- Sc2NiC2 (Cmcm): DFT-r2SCAN mass density 4.70 g/cm3, signed distance to the hull of all other phases (positive above) 70 meV per atom, cohesion energy 6.07 eV/atom, DOS at EF 0.48 per eV per atom
- LuScIr6B4 (P6/mmm): DFT-r2SCAN mass density 15.09 g/cm3, cohesion energy 7.02 eV/atom, DOS at EF 0.16 per eV per atom
- BaTiSe3 (P63mc): DFT-r2SCAN mass density 5.29 g/cm3, signed distance to the hull of all other phases (positive above) 8 meV per atom, cohesion energy 4.61 eV/atom, DOS at EF 0.05 per eV per atom
- CuGaBr4 (P-42c): HSEsol enthalpy of formation -0.82 eV/atom
- SrMnCO2 (Pmmm), -1% axial strain in the [100] direction: DFT-PBE magnetic moment per atom 0.00 Bohr magnetons per atom
- Tl2PbMo2O8 (R-3m): DFT-r2SCAN mass density 6.81 g/cm3, signed distance to the hull of all other phases (positive above) 25 meV per atom, cohesion energy 4.94 eV/atom
- CuScAsCl (R3m): PBE+D3(BJ) DOS within ~0.2 eV of EF 0.671 states/eV per atom, average Fermi velocity 2.914 10⁵ m/s, near-EF spin polarization 17.14 %, maximum local spin moment 0.208 μ_B
- LaMgAlO4 (I4mm): DFT-r2SCAN enthalpy of formation -3.17 eV/atom
- LiNbWO6 (R3): DFT-r2SCAN magnetic moment per atom 0.00 Bohr magnetons per atom
- CsLiCl2 (P4/nmm): DFT-r2SCAN enthalpy of formation -2.17 eV/atom
- ZnSiN2 (R-3m): DFT (LDA) electron effective mass 0.43 m₀
- NiAgRh2 (I4/mmm): DFT-PBEsol DOS within ~0.2 eV of EF 1.459 states/eV per atom, average Fermi velocity 2.950 10⁵ m/s, near-EF spin polarization -0.31 %, arithmetic mean of the Voigt and Reuss shear moduli 75.69 GPa, Hill-averaged Young's modulus 202.9 GPa, elastic stiffness constant C11 281.9 GPa
- InGaSe2, sheet, 2L, θ = 180°, Se atop In: PBE+D3(BJ) bilayer E_bind per unit area 0.293 J/m2
- In3PAs2 (Imm2): DFT-PBE minimum optical phonon frequency ω_min at the Γ point (imaginary modes negative) 52.43 1/cm
- matlockite-type LaOCl: DFT-r2SCAN mass density 5.36 g/cm3, signed distance to the hull of all other phases (positive above) -206 meV per atom, cohesion energy 6.20 eV/atom; vs experiment: density 5.41 g/cm³
- AlCu (P4/mmm): DFT (LDA) atomic volume 12.5 Å3/atom; vs experiment: AlCu (C2/m): volume 14.03 Å³/atom (diffraction)